Simulation summary

LiTaO₃ (lithium tantalate) in R3m by r2SCAN with spin–orbit coupling → valence-band spin splitting Δv 0.00 meV, spin splitting ΔCB 120 meV, k-linear conduction-band spin-splitting coefficient 0.33 eV Å
TiMnRhGe in F-43m, +0.8% biaxial strain in the (001) plane by MACE-MPA-0 (machine-learned potential) → strain energy 1.145 meV/atom, avg. in-plane stress (+ = tension) 1.655 GPa
SrAgZn in Imm2 by DFT (r2SCAN) → 44 component of the elastic stiffness tensor in Voigt notation 18.6 GPa, 55 component of the elastic stiffness tensor in Voigt notation 22.7 GPa, 66 component of the elastic stiffness tensor in Voigt notation 13.9 GPa
BaAcH₄ in P4/mmm by DFT (r2SCAN) → formation enthalpy -0.64 eV/atom
Ba3V4O13 in C2/c by r2SCAN+D3 → formation enthalpy -2.95 eV/atom
Y₀.₃₅Sc₀.₆₅VO₄ in I4₁/a, random alloy by DFT (r2SCAN) → ΔE_mix 8.2 meV/atom, enthalpic interaction parameter 0.216 eV per shared site, crystal density 4.45 g/cm^3, volume in excess of the Vegard's law prediction 0.1 %
PbGe4 in R-3m by r2SCAN+rVV10 → mean density of states in a window of roughly ±0.2 eV centred on EF 0.293 states/eV per atom
CsLiSO₄ (cesium lithium sulfate) in Pnma, lithium-site zinc, in the growth that favours it most by r2SCAN with HSE06 band edges (remark: The perfect crystal gains by a distortion that a defect or a carrier set off in another calculation, so it is probably unstable at 0 K, and these numbers are for the undistorted form) → energy of formation for net charge +1 with the electron chemical potential at the VBM -2.53 eV, energy of formation for net charge 0 with the electron chemical potential at the VBM 2.73 eV, energy of formation for net charge -1 with the electron chemical potential at the VBM 7.40 eV
a-Si₀.₅₈Al₀.₄₂O₁.₇₉ by r2SCAN+rVV10 (remark: a learned potential made the glass) → mass per unit volume 2.414 g/cm^3, E-modulus 80.916 GPa, average cation coordination number 4.092, bond length averaged over all bonds 1.689 angstrom, per-atom formation energy -3.017 eV/atom
Ti₂MnNiPt₂Al₂ in P-4m2 by DFT (r2SCAN) → ε″ (interband, 0.5 eV) 36, ε″ (interband, 0.75 eV) 23, ε″ (interband, 1 eV) 17, ε″ (interband, 1.25 eV) 14, ε″ (interband, 1.5 eV) 15, ε″ (interband, 2 eV) 21
Sc₃GaTe₆ in Cmc2₁, scandium-site zirconium, site 4a at 0 0.09 0, in the growth that favours it most by r2SCAN+rVV10 with HSE06 band edges (remark: further charges may be stable) → ΔHf (EF = E_VBM + Eg/2) 0.14 eV
(100) CdBe₂Se₃ surface in Fdd2 by r2SCAN+rVV10 → surface IP 6.15 eV
Y2InGaC2O2 in P3m1, 1 + 1 superlattice by TASK → hole effective mass (harmonic mean over directions) 0.580 m0
MgSiO3 in R32 by MS0 → volume 8.7 Å^3/atom; vs observed: MgSiO3 (Pbca): volume 10.43 Å³/atom (diffraction)
EuCu2Ga3 in P6/mmm by DFT (r2SCAN) → unscreened Drude plasma energy 4.42 eV, lowest principal unscreened plasma frequency 4.27 eV, lowest-energy plasmon 13.70 eV, −Re(ε)/Im(ε) at a wavelength of 633 nm 0.43, percentage of solar radiation absorbed by an opaque slab 36 %, visible light transmittance of a 10 nm film 21 %
HfNb2Ge2 in P4/mbm by DFT (r2SCAN) → germanium 4p occupation number per atom 2.8, centre of gravity of the occupied Ge 4p states with respect to the Fermi energy -4.05 eV
Nb₂Mn₃Be in R-3m by DFT-PBEsol → shear modulus μ 99 GPa, E-modulus 261 GPa
AlBO₃ (aluminum orthoborate) in C2/c by DFT (r2SCAN) → bulk modulus 233 GPa; vs observed: AlBO3 (R-3c): bulk modulus 207.2 GPa (synchrotron powder XRD in a diamond anvil cell at room temperature)
MgTiZn in P4/nmm by DFT-PBEsol → lowest optical-branch frequency at the BZ center (negative for an imaginary mode) 104.0 cm-1
La₆GeSb₂Te₃ in C2/m by r2SCAN+rVV10 → EFG Vzz (Ge) 1.00 ×10²¹ V/m², EFG asymmetry parameter η at the Ge site 0.25, Ge NQCC (absolute value) 4.74 MHz, highest nuclear quadrupole resonance frequency of germanium 0.786 MHz, EFG Vzz (Sb) 1.77 ×10²¹ V/m², EFG asymmetry parameter η at the Sb site 0.17
Y₄Fe₄Ga in C2/m by DFT (r2SCAN) → Drude plasma energy ħΩ_p 1.58 eV, rms band velocity at the Fermi level 1.71 ×10⁵ m/s, resistivity–mean free path product (ρλ) 36.2 ×10⁻¹⁶ Ω m², lowest Drude plasma frequency 1.45 eV, largest principal plasma frequency 1.64 eV, resistivity × MFP along the best axis 32.6 ×10⁻¹⁶ Ω m²
SiC (silicon carbide) in P6₃mc, Mnᵢ diffusion, 4H, 1+ charge state by hybrid DFT (HSE06) (remark: The lowest form's or the saddle's largest moves, in the smaller cell and then in HSE06, add up to over 0.8 Å, so HSE06's value is less sure; At the highest saddle the closed shell isn't the lowest electronic state; If the spin changes on the way, to 2 unpaired electrons, the barrier in r2SCAN in the smaller cell could be as low as 3.01 eV; If the spin changes on the way, to 4 unpaired electrons, the barrier in r2SCAN could be as low as 2.41 eV; If the spin changes on the way, to 4 unpaired electrons, the barrier in HSE06 could be as low as 2.28 eV) → (0 0 1) in-plane migration barrier 3.54 eV
InMnI₃, (110) film, about 8 Å thick (on the ordered crystal's own axes) by DFT (r2SCAN) (remark: not the ground state) → IP 5.98 eV
TiMo₂CoP₄ in P-3m1 by DFT (r2SCAN) → volume-specific absorption cross-section σ_abs/V of a small sphere in H₂O (400–700 nm) 12 μm²/μm³, volume-specific absorption cross-section σ_abs/V of a small sphere in H₂O (700–1350 nm) 5.2 μm²/μm³
HfZrTi2As2 in Cmcm by vdW-DF-cx (remark: doubtful: it includes the strain energy of another functional's geometry) → formation enthalpy -1.00 eV/atom
Fe₂Co₃ in I4/mmm by DFT (LDA) → volume 10.5 Å^3/atom
a-Si₀.₇₉P₀.₁₅Al₀.₀₆O₂.₀₄ by r2SCAN+rVV10 (remark: a learned potential made the glass; the cells have voids) → average Born effective charge of Al 2.73 e, average Born effective charge of O -1.58 e, average Born effective charge of P 3.41 e, average Born effective charge of Si 3.24 e
La₂Ni₄GaSn₃ in P-4m2 by DFT (r2SCAN) → ε″ (interband, 0.5 eV) 67, ε″ (interband, 0.75 eV) 29, ε″ (interband, 1 eV) 23, ε″ (interband, 1.25 eV) 17, ε″ (interband, 1.5 eV) 15, ε″ (interband, 2 eV) 12
Si3C in Pmn21 by DFT-PBEsol (remark: doubtful) → ρ(300 K) 75.5 μΩ·cm
Y₂MnS₄ in Cmc2₁ by DFT (r2SCAN) (remark: without scattering by spins) → r2SCAN phonon thermal conductivity in the a direction at 300 K from Boltzmann transport theory 2.74 W/(m·K), lattice thermal conductivity along the b axis at 300 K (BTE, r2SCAN) 1.85 W/(m·K), c-axis κ_lat at 300 K from first-principles Boltzmann transport (r²SCAN) 1.60 W/(m·K), κL (avg., isotopically pure, 300 K, r2SCAN-BTE) 2.07 W/(m·K), phonon thermal conductivity κph in the direction where it is highest, from the Boltzmann equation with r2SCAN at 300 K 2.74 W/(m·K)
UHSeBr in R3m by r2SCAN+rVV10 → electron effective mass mn* (density of states) 2.6 m0, conduction band effective density of states Nc at 300 K 1.1e+20 per cm³, energy separation to the next conduction band of the same spin 0.90 eV, energy separation to the opposite-spin conduction band minimum 1.38 eV, effective hole mass 5.3 m0, effective hole mass for density of states calculations 6.7 m0
modified-fluorite ruthenium dioxide by DFT (r2SCAN) (remark: The state that began with all its spins parallel has lost its moments, and lies 5.9 meV per spin above this order in r2SCAN, which is far less than parallel spins do in the model. So its spins don't follow the model, and none of these values can be relied on) → TCW -679 K, total magnon bandwidth W_mag 367 meV, spin-wave velocity vsw (maximum) 140 km/s